VWIn (P3m1) by DFT (r2SCAN) -> V/N 16.5 Å3/atom
ordered K1.2Li0.8BaMgH6 (P1) by DFT (r2SCAN) -> V/N 14.1 Å3/atom
Y2VRu3 (Cmmm) by DFT (r2SCAN) -> V/N 17.4 Å3/atom
BiZr (Cmcm) by DFT (r2SCAN) -> V/N 25.4 Å3/atom [measured: volume = 24.80 Å³/atom (293 K, diffraction)]
NiCuLi2F6 (P21/c) by r²SCAN+U -> V/N 10.1 Å3/atom
V2AgAsO8 (P-3m1) by DFT (r2SCAN) -> V/N 13.5 Å3/atom
WBi6O12 (R-3) by DFT (PBEsol) -> V/N 15.0 Å3/atom
ScInS2 (R-3m), -1.5% biaxial strain in the (0001) plane by DFT (PBEsol) -> V/N 21.1 Å3/atom
InGeSe (R-3m) by r²SCAN+rVV10 -> V/N 27.2 Å3/atom
ordered In1.5Al0.5Se3 (R3), biaxial ε_∥ = -0.75%, (0001) plane by r²SCAN+SOC -> V/N 24.2 Å3/atom
TiNbCN (P2/m) by DFT (r2SCAN) -> V/N 10.4 Å3/atom
UTl3Te4 (P2/c) by r²SCAN+rVV10 -> V/N 35.9 Å3/atom
bixbyite gallium sesquioxide, under an applied pressure of 3 GPa by DFT (PBEsol) -> V/N 9.9 Å3/atom [measured: Ga2O3 (C2/m) at ambient pressure: volume = 10.44 Å³/atom (273 K, diffraction)]
YCr2S4 (Imma) by DFT (r2SCAN) -> V/N 20.4 Å3/atom
C2H4N4O2S2 (P21/c) by r²SCAN+rVV10 -> V/N 11.2 Å3/atom [measured: volume = 11.74 Å³/atom (293 K, diffraction)]
ordered AlP0.25As0.75 (Pmm2) by hybrid DFT (HSE06) -> V/N 22.2 Å3/atom
spinel Ti2MgO4, +1% uniaxial strain parallel to [001] by GFN1-xTB (tight binding) -> V/N 9.2 Å3/atom
Zn2Be2MgTe5 (R3m) by DFT (PBEsol) -> V/N 26.5 Å3/atom
TiRu2O6 (C2/m) by DFT (r2SCAN) -> V/N 10.3 Å3/atom
SnY6Te5 (C2/m) by r²SCAN+rVV10 -> V/N 29.2 Å3/atom
Ni5FeTe6 (R-3) by DFT (PBEsol) -> V/N 17.5 Å3/atom
Ta2ZnN4 (Fd-3m) by DFT (r2SCAN) -> V/N 11.9 Å3/atom
PdPt2Y (P4/mmm) by DFT (r2SCAN) -> V/N 17.2 Å3/atom
Mn2Ge3O8 (P4332) by r²SCAN+U -> V/N 11.3 Å3/atom
Na4LaNp3Se8 (R-3m) by r²SCAN+rVV10 -> V/N 27.0 Å3/atom
SnInBr2Cl (Imm2) by r²SCAN+rVV10 -> V/N 29.1 Å3/atom
PaPrBa2O6 (P21/c) by DFT (r2SCAN) -> V/N 17.7 Å3/atom
HgAg2GeTe4 (I-42m), biaxial ε_∥ = +1.5%, (100) plane by PBEsol+D3(BJ) -> V/N 30.2 Å3/atom
Ni2Si0.25Ge0.75O4 (Fd-3m), random alloy by r²SCAN+U -> V/N 9.8 Å3/atom
Al3GaLiP3Se2 (Cmc21) by r²SCANh -> V/N 21.4 Å3/atom
Bi4In2Ba3 (C2/m), +1% uniaxial strain parallel to [001] by DFT (PBEsol) -> V/N 37.3 Å3/atom
InAg4Ca3 (P4/mmm) by DFT (r2SCAN) -> V/N 23.4 Å3/atom